Calculations on Ta4Cr3RuN4 (I4mm) with PBEsol+DMFT yield a γ of 13.12 mJ/(mol K²). With r2SCAN+rVV10, we obtain for Ba2La3Te6 (C2/m) an energy above the convex hull of 49 meV per atom, a crystal binding energy relative to isolated atoms of 4.84 eV per atom, a N(E_F) of 0.34 per eV per atom, a bare Sommerfeld coefficient of 8.7 mJ/(mol K²), a calculated density of 5.41 g/cm3 and a formation enthalpy with spin-orbit coupling of -1.910 eV per atom. With r2SCAN, we obtain for VNi2Ir8 (C2/m) an energy above the convex hull of 48 meV per atom, a crystal binding energy relative to isolated atoms of 6.61 eV per atom, a N(E_F) of 0.91 per eV per atom, a bare Sommerfeld coefficient of 23.5 mJ/(mol K²), a calculated density of 19.1 g/cm3 and a formation enthalpy with spin-orbit coupling of -0.166 eV per atom. Calculations on Ba5Sb2O2 (P4/mmm) with r2SCAN, harmonic, at constant volume yield a constant-volume heat capacity at 298 K (r2SCAN, harmonic approximation) of 216.0 J/(mol K). With PBEsol+DMFT, we obtain for LaFeCuAl5 (Imm2) a γ of 12.840 mJ/(mol K²). Calculations on CoNiB (Fmmm) with r2SCAN yield an energy above the convex hull of 20 meV per atom, a crystal binding energy relative to isolated atoms of 5.41 eV per atom, a N(E_F) of 0.54 per eV per atom, a bare Sommerfeld coefficient of 3.81 mJ/(mol K²) and a calculated density of 8.28 g/cm3. With PBEsol+DMFT, we obtain for alpha-titanium (Ti) a γ of 2.591 mJ/(mol K²). Measurements on it find a Sommerfeld coefficient of 3.3 mJ/(mol K²) (normal state). With PBEsol+DMFT, we obtain for LaNi2Ge2 (I4/mmm) a γ of 10.195 mJ/(mol K²). When it is measured, the Sommerfeld coefficient is 12.4 mJ/(mol K²) (from 2.93 to 6.41 K, from the heat capacity, on a polycrystal). With r2SCAN, we obtain for spinel manganese thiochromite (MnCr2S4) (Fd-3m) a vibrational contribution to the entropy at 50 K of 9.1 J/(mol K), a vibrational contribution to the entropy at 100 K of 39.9 J/(mol K), a vibrational contribution to the entropy at 200 K of 113.4 J/(mol K), a vibrational contribution to the entropy at 298 K of 170.8 J/(mol K), a vibrational contribution to the entropy at 600 K of 284.9 J/(mol K) and a vibrational contribution to the entropy at 1000 K of 372.4 J/(mol K). With r2SCAN, we obtain for HfNi3P2 (C2/m) an energy above the convex hull of 27 meV per atom, a crystal binding energy relative to isolated atoms of 5.37 eV per atom, a N(E_F) of 0.45 per eV per atom, a bare Sommerfeld coefficient of 6.36 mJ/(mol K²), a calculated density of 9.31 g/cm3 and a formation enthalpy with spin-orbit coupling of -0.848 eV per atom. Calculations on Nb2MnNi3 (P63/mmc) with r2SCAN yield an energy above the convex hull of 53 meV per atom, a crystal binding energy relative to isolated atoms of 5.20 eV per atom, a N(E_F) of 0.95 per eV per atom, a bare Sommerfeld coefficient of 13.38 mJ/(mol K²) and a calculated density of 8.72 g/cm3. With r2SCAN, we obtain for MgHf4In5 (P4/mmm) an energy above the convex hull of 35 meV per atom, a crystal binding energy relative to isolated atoms of 4.14 eV per atom, a N(E_F) of 0.46 per eV per atom, a bare Sommerfeld coefficient of 10.9 mJ/(mol K²), a calculated density of 10.12 g/cm3 and a formation enthalpy with spin-orbit coupling of -0.222 eV per atom.